Calculated properties

trigonal SnSrTeO$_6$ (space group P312) | DFT-r2SCAN | vibrational entropy (50 K) 14.4 J/(mol K) | vibrational entropy (100 K) 47.7 J/(mol K) | vibrational entropy (200 K) 116.1 J/(mol K) | vibrational entropy (298 K) 175.5 J/(mol K) | vibrational entropy (600 K) 307.8 J/(mol K) | vibrational entropy (1000 K) 416.7 J/(mol K)
tetragonal SnCa$_3$Te$_4$ (space group P4/mmm) | r2SCAN+rVV10 | vibrational entropy (50 K) 56.0 J/(mol K) | vibrational entropy (100 K) 146.4 J/(mol K) | vibrational entropy (200 K) 267.2 J/(mol K) | vibrational entropy (298 K) 344.0 J/(mol K) | vibrational entropy (600 K) 480.8 J/(mol K) | vibrational entropy (1000 K) 582.4 J/(mol K)
monoclinic MoMnLaCaO$_6$ (space group Pc) | r2SCAN+U | vibrational entropy (50 K) 15 J/(mol K) | vibrational entropy (100 K) 57 J/(mol K) | vibrational entropy (200 K) 147 J/(mol K) | vibrational entropy (298 K) 221 J/(mol K) | vibrational entropy (600 K) 376 J/(mol K) | vibrational entropy (1000 K) 499 J/(mol K)
half-Heusler PtTbSb | DFT-r2SCAN | vibrational entropy (50 K) 17.1 J/(mol K) | vibrational entropy (100 K) 49.8 J/(mol K) | vibrational entropy (200 K) 95.4 J/(mol K) | vibrational entropy (298 K) 123.9 J/(mol K) | vibrational entropy (600 K) 175.5 J/(mol K) | vibrational entropy (1000 K) 213.6 J/(mol K)
rhombohedral YSF (space group R$\bar{3}$m) | DFT-r2SCAN | vibrational entropy (50 K) 6.3 J/(mol K) | vibrational entropy (100 K) 23.1 J/(mol K) | vibrational entropy (200 K) 57.0 J/(mol K) | vibrational entropy (298 K) 82.2 J/(mol K) | vibrational entropy (600 K) 131.4 J/(mol K) | vibrational entropy (1000 K) 168.9 J/(mol K)
cubic Ga$_7$Ni$_3$ (space group Im$\bar{3}$m) | DFT-r2SCAN | vibrational entropy (50 K) 37 J/(mol K) | vibrational entropy (100 K) 121 J/(mol K) | vibrational entropy (200 K) 257 J/(mol K) | vibrational entropy (298 K) 349 J/(mol K) | vibrational entropy (600 K) 518 J/(mol K) | vibrational entropy (1000 K) 644 J/(mol K)
orthorhombic ZrBa$_3$F$_{10}$ (space group Cmcm) | DFT-r2SCAN | vibrational entropy (50 K) 43 J/(mol K) | vibrational entropy (100 K) 127 J/(mol K) | vibrational entropy (200 K) 283 J/(mol K) | vibrational entropy (298 K) 400 J/(mol K) | vibrational entropy (600 K) 629 J/(mol K) | vibrational entropy (1000 K) 804 J/(mol K)
half-Heusler BiPtSc | DFT-r2SCAN | vibrational entropy (50 K) 15.6 J/(mol K) | vibrational entropy (100 K) 44.4 J/(mol K) | vibrational entropy (200 K) 87.6 J/(mol K) | vibrational entropy (298 K) 115.5 J/(mol K) | vibrational entropy (600 K) 166.8 J/(mol K) | vibrational entropy (1000 K) 204.6 J/(mol K)
monoclinic Bi$_2$GeO$_5$ (space group Cm) | DFT-r2SCAN | vibrational entropy (50 K) 32.8 J/(mol K) | vibrational entropy (100 K) 74.4 J/(mol K) | vibrational entropy (200 K) 146.4 J/(mol K) | vibrational entropy (298 K) 204.0 J/(mol K) | vibrational entropy (600 K) 325.6 J/(mol K) | vibrational entropy (1000 K) 423.2 J/(mol K)
rhombohedral Ga$_3$O$_7$P (space group R3m) | DFT-r2SCAN | vibrational entropy (50 K) 10 J/(mol K) | vibrational entropy (100 K) 43 J/(mol K) | vibrational entropy (200 K) 118 J/(mol K) | vibrational entropy (298 K) 184 J/(mol K) | vibrational entropy (600 K) 337 J/(mol K) | vibrational entropy (1000 K) 465 J/(mol K)
rhombohedral W$_2$ZnLa$_2$Ba$_2$O$_{12}$ (space group R$\bar{3}$) | DFT-r2SCAN | vibrational entropy (50 K) 44 J/(mol K) | vibrational entropy (100 K) 142 J/(mol K) | vibrational entropy (200 K) 321 J/(mol K) | vibrational entropy (298 K) 462 J/(mol K) | vibrational entropy (600 K) 754 J/(mol K) | vibrational entropy (1000 K) 986 J/(mol K)
orthorhombic ZnSmCsTe$_3$ (space group Cmcm) | r2SCAN+rVV10 | vibrational entropy (50 K) 60.6 J/(mol K) | vibrational entropy (100 K) 135.6 J/(mol K) | vibrational entropy (200 K) 229.8 J/(mol K) | vibrational entropy (298 K) 287.4 J/(mol K) | vibrational entropy (600 K) 391.2 J/(mol K) | vibrational entropy (1000 K) 467.4 J/(mol K)
tetragonal Hf$_3$GeO$_8$ (space group I$\bar{4}$2m) | DFT-r2SCAN | vibrational entropy (50 K) 16 J/(mol K) | vibrational entropy (100 K) 56 J/(mol K) | vibrational entropy (200 K) 145 J/(mol K) | vibrational entropy (298 K) 223 J/(mol K) | vibrational entropy (600 K) 398 J/(mol K) | vibrational entropy (1000 K) 542 J/(mol K)
orthorhombic HgMgS$_2$ (space group Pmc2$_1$) | DFT-r2SCAN | vibrational entropy (50 K) 26.8 J/(mol K) | vibrational entropy (100 K) 55.6 J/(mol K) | vibrational entropy (200 K) 103.6 J/(mol K) | vibrational entropy (298 K) 138.4 J/(mol K) | vibrational entropy (600 K) 204.8 J/(mol K) | vibrational entropy (1000 K) 254.8 J/(mol K)
orthorhombic InLiSe$_2$ (space group Pna2$_1$) | r2SCAN+rVV10 | vibrational entropy (50 K) 23.2 J/(mol K) | vibrational entropy (100 K) 55.2 J/(mol K) | vibrational entropy (200 K) 106.0 J/(mol K) | vibrational entropy (298 K) 141.2 J/(mol K) | vibrational entropy (600 K) 208.0 J/(mol K) | vibrational entropy (1000 K) 258.0 J/(mol K); vs experiment: standard entropy 146.6 J/(mol K) (298.15 K, adiabatic calorimetry)
monoclinic NaAsS$_2$ (space group P2$_1$/c) | DFT-r2SCAN | vibrational entropy (50 K) 16.4 J/(mol K) | vibrational entropy (100 K) 46.8 J/(mol K) | vibrational entropy (200 K) 97.2 J/(mol K) | vibrational entropy (298 K) 132.8 J/(mol K) | vibrational entropy (600 K) 199.2 J/(mol K) | vibrational entropy (1000 K) 249.6 J/(mol K)
rhombohedral LaKS$_2$ (space group R$\bar{3}$m) | r2SCAN+rVV10 | vibrational entropy (50 K) 14.4 J/(mol K) | vibrational entropy (100 K) 47.2 J/(mol K) | vibrational entropy (200 K) 102.0 J/(mol K) | vibrational entropy (298 K) 138.4 J/(mol K) | vibrational entropy (600 K) 206.4 J/(mol K) | vibrational entropy (1000 K) 256.8 J/(mol K)
monoclinic IrTiSr$_2$O$_6$ (space group C2/m) | DFT-r2SCAN | vibrational entropy (50 K) 15 J/(mol K) | vibrational entropy (100 K) 59 J/(mol K) | vibrational entropy (200 K) 149 J/(mol K) | vibrational entropy (298 K) 223 J/(mol K) | vibrational entropy (600 K) 378 J/(mol K) | vibrational entropy (1000 K) 500 J/(mol K)
orthorhombic Co$_2$La$_2$O$_5$ (space group Pnma) | r2SCAN+U | vibrational entropy (50 K) 21.6 J/(mol K) | vibrational entropy (100 K) 66.6 J/(mol K) | vibrational entropy (200 K) 155.7 J/(mol K) | vibrational entropy (298 K) 225.9 J/(mol K) | vibrational entropy (600 K) 369.0 J/(mol K) | vibrational entropy (1000 K) 480.6 J/(mol K)
monoclinic AgLaSe$_2$ (space group P2$_1$/c) | r2SCAN+rVV10 | vibrational entropy (50 K) 27.6 J/(mol K) | vibrational entropy (100 K) 72.0 J/(mol K) | vibrational entropy (200 K) 132.4 J/(mol K) | vibrational entropy (298 K) 170.4 J/(mol K) | vibrational entropy (600 K) 239.2 J/(mol K) | vibrational entropy (1000 K) 290.0 J/(mol K)
orthorhombic YAsS (space group Pnma) | DFT-r2SCAN | vibrational entropy (50 K) 6.6 J/(mol K) | vibrational entropy (100 K) 27.6 J/(mol K) | vibrational entropy (200 K) 66.0 J/(mol K) | vibrational entropy (298 K) 93.0 J/(mol K) | vibrational entropy (600 K) 143.4 J/(mol K) | vibrational entropy (1000 K) 181.2 J/(mol K)
antifluorite Rb$_2$Te | r2SCAN+rVV10 | vibrational entropy (50 K) 42.3 J/(mol K) | vibrational entropy (100 K) 85.8 J/(mol K) | vibrational entropy (200 K) 135.6 J/(mol K) | vibrational entropy (298 K) 165.0 J/(mol K) | vibrational entropy (600 K) 216.9 J/(mol K) | vibrational entropy (1000 K) 255.3 J/(mol K)
trigonal Sn$_2$MnLa$_6$S$_{14}$ (space group P3) | DFT-r2SCAN | vibrational entropy (50 K) 87 J/(mol K) | vibrational entropy (100 K) 262 J/(mol K) | vibrational entropy (200 K) 557 J/(mol K) | vibrational entropy (298 K) 761 J/(mol K) | vibrational entropy (600 K) 1145 J/(mol K) | vibrational entropy (1000 K) 1435 J/(mol K)
triclinic Co$_2$GeO$_3$ (space group P$\bar{1}$) | r2SCAN+U | vibrational entropy (50 K) 10.2 J/(mol K) | vibrational entropy (100 K) 36.0 J/(mol K) | vibrational entropy (200 K) 90.6 J/(mol K) | vibrational entropy (298 K) 135.6 J/(mol K) | vibrational entropy (600 K) 228.6 J/(mol K) | vibrational entropy (1000 K) 302.4 J/(mol K)